Simulation summary

PbSnSTe in C2/m
functional: r2SCAN
frequency of the lowest Γ-point optical mode (negative values denote imaginary frequencies): -51.85 cm^-1

AlCa$_{2}$Pt$_{2}$Sn$_{3}$ in No. 8
functional: r2SCAN
R at λ = 450 nm: 54 %
R at λ = 550 nm: 51 %
R at λ = 633 nm: 52 %
R at λ = 650 nm: 52 %

La$_{6}$NOSn$_{2}$ in No. 225
functional: r²SCAN+rVV10
La-5d N(E$_{F}$) per eV per La atom: 0.95
La-4f N(E$_{F}$) per eV per La atom: 0.17
Sn-5s N(E$_{F}$) per eV per Sn atom: 0.012
Sn-5p N(E$_{F}$) per eV per Sn atom: 0.28
O-2p N(E$_{F}$) per eV per O atom: 0.046
N-2p N(E$_{F}$) per eV per N atom: 0.063

Y6WO12 in R-3
functional: MACE-MPA-0 (machine-learned potential)
atomic volume: 14.0 A^3/atom
lab value: volume 13.48 Å³/atom (diffraction)

ordered Sr$_{0.5}$Ca$_{1.5}$Au in No. 12
functional: r2SCAN
Sr-4d N(E$_{F}$) per eV per Sr atom: 0.69
Ca-3d N(E$_{F}$) per eV per Ca atom: 0.56
Au-5d N(E$_{F}$) per eV per Au atom: 0.034

LiScRhSb in F-43m
functional: PBEsol
elastic constant C$_{44}$: 86.11 GPa
ν$_{VRH}$: 0.278
longitudinal acoustic velocity (polycrystalline average): 5.327 km/s
S-wave velocity of the polycrystalline material: 2.954 km/s
θ$_{D}$^el: 388.0 K

CsYFeS3 in P21/m
functional: r²SCAN+rVV10
principal component of the electric field gradient at the cesium site: -8.51 ×10²¹ V/m²
cesium electric field gradient (EFG) asymmetry parameter: 0.59
magnitude of the Cs quadrupole coupling constant: 0.706 MHz
frequency of the uppermost Cs NQR line: 0.146 MHz
principal component of the electric field gradient at the yttrium site: 3.51 ×10²¹ V/m²
yttrium electric field gradient (EFG) asymmetry parameter: 0.32

BaGe$_{2}$NiRu in No. 119
functional: revTPSS
atomic volume: 20.1 A^3/atom